| compound | space group | case | method | remark | result | experiment |
|---|---|---|---|---|---|---|
| CoTe2 (cobalt ditelluride) | Pnnm | - | GGA-PBEsol | - | lowest q = 0 optical phonon frequency ν_opt (minus sign if imaginary) 93.17 cm^-1; average linear CTE at 300 K 9.416 ppm/°C; mode-averaged Grüneisen parameter at T = 300 K 1.488; isobaric heat capacity C_p at T = 300 K 73.98 J/(mol K); absolute entropy at 298.15 K 108.03 J/(mol K) | heat capacity = 75.24 J/(mol K) (298.15 K, adiabatic-shield calorimetry), standard entropy = 114.5 J/(mol K) (298.15 K, adiabatic-shield calorimetry from 5 K) |
| V4Ni2Rh3 | C2/m | - | r²SCAN | - | E_above_hull 78 meV/atom; cohesive energy 5.22 eV/atom; N(E_F) 0.91 per eV per atom; bare electronic specific heat coefficient γ 19.26 mJ/(mol K²); theoretical density 9.07 g/cm^3 | - |
| ordered Al0.75Ga0.25P0.5As0.5 | Pmm2 | - | GGA-PBEsol | - | lowest q = 0 optical phonon frequency ν_opt (minus sign if imaginary) 75.71 cm^-1; average linear CTE at 300 K 3.748 ppm/°C; mode-averaged Grüneisen parameter at T = 300 K 0.530; isobaric heat capacity C_p at T = 300 K 43.42 J/(mol K); absolute entropy at 298.15 K 51.72 J/(mol K) | - |
| glassy hafnium lanthanum oxynitride (La/(Hf+La) = 0.3, N/(N+O) = 0.5) | - | - | r2SCAN+rVV10 | a learned potential made the glass | vibrational entropy at 300 K 2.75 k_B per atom; zero-point energy 61.7 meV/atom | - |
| CoCuAl2 | P4/mmm | lattice fixed to that of TiCuAl2 | PBEsol+DMFT | - | linear specific heat coefficient γ 12.244 mJ/(mol K²) | - |
| Rh4Pt4Si3B | P-43m | element: B | a learned potential, harmonic, on a structure that the potential relaxed and DFT didn't | - | upper-to-lower edge frequency ratio of the lowest phonon band gap (machine-learning potential, 1 if no gap) 1.2; zero-point vibrational energy (ZPVE) from a machine-learning interatomic potential 41.0 meV/atom; vibrational entropy at 298 K from a machine-learning potential 342 J/(mol K); average vibrational frequency of B from a machine-learning potential 307 cm^-1; one-dimensional root-mean-square displacement of boron at 298 K (MLIP) 0.100 Å | - |
| Mg8RuCu2 | Immm | - | r²SCAN | - | E_above_hull 71 meV/atom; cohesive energy 2.54 eV/atom; N(E_F) 0.35 per eV per atom; bare electronic specific heat coefficient γ 9.1 mJ/(mol K²); theoretical density 3.54 g/cm^3 | - |
| MnV2S6 | C2/m | - | PBEsol+DMFT | - | linear specific heat coefficient γ 28.782 mJ/(mol K²) | - |
| Dy2Zn17 | P63/mmc | - | r²SCAN | - | E_above_hull 0.0 meV/atom; N(E_F) 0.23 per eV per atom; bare electronic specific heat coefficient γ 10.5 mJ/(mol K²); theoretical density 8.16 g/cm^3 | - |
| gamma-selenium(IV) oxide (SeO2) | - | - | r2SCAN+rVV10, harmonic, at constant volume | - | r²SCAN-calculated harmonic lattice heat capacity C_v at 298 K 56.4 J/(mol K) | SeO2 (tetragonal, P42/mbc): heat capacity = 58.1 J/(mol K) (298.15 K) |
| NiCu2 | Cm | - | r²SCAN | - | E_above_hull 42 meV/atom; cohesive energy 4.11 eV/atom; N(E_F) 0.53 per eV per atom; bare electronic specific heat coefficient γ 3.78 mJ/(mol K²); theoretical density 9.30 g/cm^3 | - |
| CaCuSi | I41md | - | r²SCAN | - | E_above_hull 11 meV/atom; cohesive energy 3.97 eV/atom; N(E_F) 0.34 per eV per atom; bare electronic specific heat coefficient γ 2.43 mJ/(mol K²); theoretical density 3.69 g/cm^3 | - |
| TiNiAl2 | P4/mmm | (110) surface, thickness t = 4.0 Å | PBEsol+DMFT | - | linear specific heat coefficient γ 19.508 mJ/(mol K²) | - |
| ZrS3 (zirconium trisulphide) | P21/m | - | r2SCAN+rVV10 | - | vibrational contribution to the entropy at 50 K 7.2 J/(mol K); vibrational contribution to the entropy at 100 K 28.4 J/(mol K); vibrational contribution to the entropy at 200 K 71.6 J/(mol K); vibrational contribution to the entropy at 298 K 104.8 J/(mol K); vibrational contribution to the entropy at 600 K 169.6 J/(mol K); vibrational contribution to the entropy at 1000 K 219.6 J/(mol K) | - |
| Mg2Ga2SeS4 | P-3m1 | - | first-order quasi-harmonic phonons in HSE06+D3 (with r2SCAN's k-mesh correction) | - | HSE06 direction-averaged linear CTE at 300 K 9.3 ppm/°C; linear expansion coefficient α averaged over 300–1000 K with the HSE06 hybrid functional 10.2 ppm/°C; HSE06 Grüneisen parameter γ at 300 K 0.71; (∂P/∂T)_V at 300 K (HSE06) 1.30 MPa/K; K_R (300 K, HSE06) 44.1 GPa; specific heat at constant pressure at 300 K calculated with HSE06 200.7 J/(mol K) | - |
| Ba3CaS4 | Cmmm | - | r2SCAN+rVV10 | - | isochoric molar heat capacity at 50 K 70.4 J/(mol K); isochoric molar heat capacity at 100 K 139.2 J/(mol K); isochoric molar heat capacity at 200 K 180.8 J/(mol K); isochoric molar heat capacity at 298 K 190.4 J/(mol K); isochoric molar heat capacity at 600 K 197.6 J/(mol K); isochoric molar heat capacity at 1000 K 198.4 J/(mol K) | - |